DFT results

According to a Pourbaix diagram (r²SCAN, with tabulated energies of ions and oxides), BiCaSc in I4/mmm (pH: 7) has an aqueous decomposition free energy ΔG_pbx at 1.23 V and pH 7 of 5.76 eV atom⁻¹, a proportion of atoms other than O and H forming aqueous or gaseous species at 1.23 V and pH 7 of 33 % and a volume of O-bearing solid corrosion products normalized to the volume of material consumed (pH 7, 1.23 V) of 0.8.